Simulation summary

V4SiSb2 in I4/mcm | DFT (r2SCAN) | site magnetic moment (max.) 1.49 Bohr magnetons | J_s 0.00 T | magnitude of the spin polarization at the Fermi level 0.0 % | energy by which FM order is favored over the best competing order -89 meV per magnetic atom
MnSi2O5 in C2/c | r²SCAN+U | site magnetic moment (max.) 4.19 Bohr magnetons | J_s 0.00 T | energy by which FM order is favored over the best competing order -3 meV per magnetic atom
La2NiO4 in P4/nmm | r²SCAN+U | site magnetic moment (max.) 1.58 Bohr magnetons | J_s 0.00 T | energy by which FM order is favored over the best competing order -77 meV per magnetic atom [expt.: La2NiO4 (phase not stated): ordered moment 1.68 μB (for Ni, neutron diffraction)]
Cr3OsO6(OH)2 in C2/m | DFT (r2SCAN) | site magnetic moment (max.) 2.37 Bohr magnetons | J_s 0.56 T | energy by which FM order is favored over the best competing order -111 meV per magnetic atom
VCrBe4 in F-43m | DFT (r2SCAN) | site magnetic moment (max.) 2.25 Bohr magnetons | J_s 0.15 T | magnitude of the spin polarization at the Fermi level 27 %
La2Mn2AlGe3 in I-4m2 | DFT (r2SCAN) | site magnetic moment (max.) 3.78 Bohr magnetons | J_s 0.00 T | magnitude of the spin polarization at the Fermi level 11 % | energy by which FM order is favored over the best competing order -117 meV per magnetic atom
Pb2NiWO6 in R3 | r²SCAN+U | site magnetic moment (max.) 1.72 Bohr magnetons | J_s 0.00 T | energy by which FM order is favored over the best competing order -10 meV per magnetic atom
Rb2NaFeF6 in Fm-3m | r²SCAN+U | site magnetic moment (max.) 4.09 Bohr magnetons | J_s 0.00 T | energy by which FM order is favored over the best competing order -1 meV per magnetic atom
RbK2CoF6 in R-3m | r²SCAN+U | site magnetic moment (max.) 3.15 Bohr magnetons | J_s 0.00 T | energy by which FM order is favored over the best competing order -1 meV per magnetic atom
TiMnGe in P-62m | DFT (r2SCAN) | site magnetic moment (max.) 3.37 Bohr magnetons | J_s 0.66 T | magnitude of the spin polarization at the Fermi level 23 % | energy by which FM order is favored over the best competing order 118 meV per magnetic atom
BaCuO3 in Pm-3m | r²SCAN+rVV10 (remark: the magnetic order is undecided) | site magnetic moment (max.) 0.13 Bohr magnetons | J_s 0.07 T | magnitude of the spin polarization at the Fermi level 57 % | energy by which FM order is favored over the best competing order 2.8 meV per magnetic atom
Au2MnIn in Fm-3m | DFT (r2SCAN) (remark: the magnetic order is undecided) | site magnetic moment (max.) 4.26 Bohr magnetons | J_s 0.70 T | magnitude of the spin polarization at the Fermi level 31 % | energy by which FM order is favored over the best competing order 3 meV per magnetic atom
Cs2MnAuF8 in C2/m | r²SCAN+U+rVV10 | site magnetic moment (max.) 3.21 Bohr magnetons | J_s 0.00 T | energy by which FM order is favored over the best competing order -7 meV per magnetic atom
Ba2MnPoO6 in Fm-3m | r²SCAN+U | site magnetic moment (max.) 2.85 Bohr magnetons | J_s 0.00 T | energy by which FM order is favored over the best competing order -30 meV per magnetic atom
ZrMn in P4/mmm | DFT (r2SCAN) (remark: the magnetic order is undecided) | site magnetic moment (max.) 3.65 Bohr magnetons | J_s 0.00 T | magnitude of the spin polarization at the Fermi level 0.0 % | energy by which FM order is favored over the best competing order -1 meV per magnetic atom
MnCuGe in P3m1 | DFT (r2SCAN) | site magnetic moment (max.) 3.93 Bohr magnetons | J_s 0.96 T | magnitude of the spin polarization at the Fermi level 97 % | energy by which FM order is favored over the best competing order 13.8 meV per magnetic atom
KV3O6 in P-1 | r²SCAN+U (remark: the magnetic order is undecided) | site magnetic moment (max.) 1.38 Bohr magnetons | J_s 0.33 T | energy by which FM order is favored over the best competing order 0.0 meV per magnetic atom
Sr3NiPtO6 in R-3c | r²SCAN+U | site magnetic moment (max.) 1.70 Bohr magnetons | J_s 0.00 T | energy by which FM order is favored over the best competing order -1 meV per magnetic atom
Ba2Fe5O10 in R-3m | DFT (r2SCAN) | site magnetic moment (max.) 3.89 Bohr magnetons | J_s 0.58 T | energy by which FM order is favored over the best competing order -202 meV per magnetic atom
UAsTe in I4/mmm | DFT (r2SCAN) (remark: the magnetic order is undecided) | site magnetic moment (max.) 2.34 Bohr magnetons | J_s 0.36 T | magnitude of the spin polarization at the Fermi level 76 % | energy by which FM order is favored over the best competing order 3 meV per magnetic atom [expt.: ordered moment 1.6 μB (UGeTe type, for U), saturation moment per atom 0.43 μB (magnetization)]
ScTi3Fe8 in P3m1 | DFT (r2SCAN) | site magnetic moment (max.) 2.59 Bohr magnetons | J_s 0.99 T | magnitude of the spin polarization at the Fermi level 14 %
HfMnAs2 in Pnnm | DFT (r2SCAN) | site magnetic moment (max.) 4.06 Bohr magnetons | J_s 0.63 T | magnitude of the spin polarization at the Fermi level 10 % | energy by which FM order is favored over the best competing order 8 meV per magnetic atom
Cr4B6O15 in R3 | r²SCAN+U | site magnetic moment (max.) 2.39 Bohr magnetons | J_s 0.00 T | energy by which FM order is favored over the best competing order -32 meV per magnetic atom
CaNi5 in P6/mmm | DFT (r2SCAN) | site magnetic moment (max.) 0.62 Bohr magnetons | J_s 0.37 T | magnitude of the spin polarization at the Fermi level 69 % | energy by which FM order is favored over the best competing order 30 meV per magnetic atom